First-principles data

Compound & Symmetry & System & Method & Result & observed \\
\hline
In3C & No. 14 & - & r2SCAN & computed electronic band gap 0.0 eV & - \\
In2TeSe4 & No. 87 & - & r²SCAN + spin-orbit coupling & intrinsic Seebeck coefficient at 900 K -732 μV/K & - \\
ordered AuI0.5Br0.5 & No. 13 & - & r²SCAN+rVV10 & average QTAIM charge of Au 0.11 e; average QTAIM charge of I 0.04 e; average QTAIM charge of Br -0.26 e & - \\
C & Fd-3m & Mg on C's site next to Sn on C's site & HSE06 & pair binding energy for E_F at the VBM (positive if bound) 4.88 eV; pair binding energy for E_F at midgap (positive if bound) 4.80 eV; pair binding energy for E_F at the CBM (positive if bound) 0.43 eV; pair binding energy for neutral defects (positive if bound) 5.36 eV & - \\
K2DyPuO6 & Fm-3m & - & r2SCAN & electron effective mass m* 12.00 m_e & - \\
GdB6 & Pm-3m & - & LDA & polycrystalline shear modulus G 103 GPa; aggregate Young's modulus 260 GPa; ν_iso 0.263; elastic tensor component C11 501 GPa; elastic tensor component C12 23.9 GPa; elastic tensor component C13 23.9 GPa & Young's modulus 209 GPa (polycrystal, 96.7% dense), C11 467 GPa (single crystal, 200 K, ultrasonic), C12 51 GPa (single crystal, 200 K, ultrasonic) \\
TiAuZn2 & No. 216 & (1 1 0)-oriented surface, 4.4 Å thick film & LDA & work function 4.7 eV & - \\
Gd2MoO3(SeO3)3 & No. 2 & T/K = 300 & r2SCAN & phononic part of the thermal conductivity for heat flow along the crystallographic a axis 3.9 W/m-K; κ_lat (b axis) 3.8 W/m-K; lattice thermal conductivity κ_l in the c direction 2.3 W/m-K & - \\
Bi2O2(SO4) & No. 15 & (2 0 -1)-oriented surface & r2SCAN & specific surface energy 0.5 J/m² & - \\
Y6As2P3Te & No. 12 & - & r2SCAN & compression modulus 84 GPa & - \\
ZrPd5 & No. 12 & - & r2SCAN & rigidity modulus 66.4 GPa; Young's modulus 178 GPa; Poisson's ratio 0.34; ρ_calc 11 g cm⁻³; bulk modulus of elasticity 181 GPa; universal anisotropic index 0.76 & - \\
LuNixFe1−xO3 (x = 0.25) & No. 62 & configurationally random alloy & r²SCAN+U & mixing energy 12.5 meV atom⁻¹; alloy interaction parameter 0.333 eV per shared site; net spin magnetic moment per atom 0.00 Bohr magnetons per atom; ρ_calc 8.59 g cm⁻³; relative volume of mixing ΔV_mix/V_Vegard 0.1 % & - \\
GdInI6 & C2 & - & r²SCAN+rVV10 shifted to the HSE06 gap & computed optical absorption onset relative to E_g 0.19 eV; direct absorption onset at α = 10 μm⁻¹ 2.83 eV; direct-transition absorption coefficient α(589 nm) 0.00 per μm; limiting efficiency of a 0.5-micrometre-thick solar cell based on the direct absorption spectrum 11.2 % & - \\
manganese orthotitanate & No. 95 & - & r²SCAN+U & 298 K rms displacement ⟨u_c²⟩^(1/2) of manganese atoms 0.085 Å; rms vibrational amplitude of manganese in a direction perpendicular to c at 298 K 0.081 Å; 298 K rms displacement ⟨u_c²⟩^(1/2) of titanium atoms 0.074 Å; rms vibrational amplitude of titanium in a direction perpendicular to c at 298 K 0.073 Å; 298 K rms displacement ⟨u_c²⟩^(1/2) of oxygen atoms 0.081 Å; rms vibrational amplitude of oxygen in a direction perpendicular to c at 298 K 0.079 Å & - \\
K2Al2Se3S & P1 & - & PBEsol & E_form -1.1 eV atom⁻¹ & - \\
Tb6IrSe5 & No. 12 & - & r²SCAN with the coupling to phonons & r2SCAN Sommerfeld coefficient 24.39 mJ/(mol K²) & - \\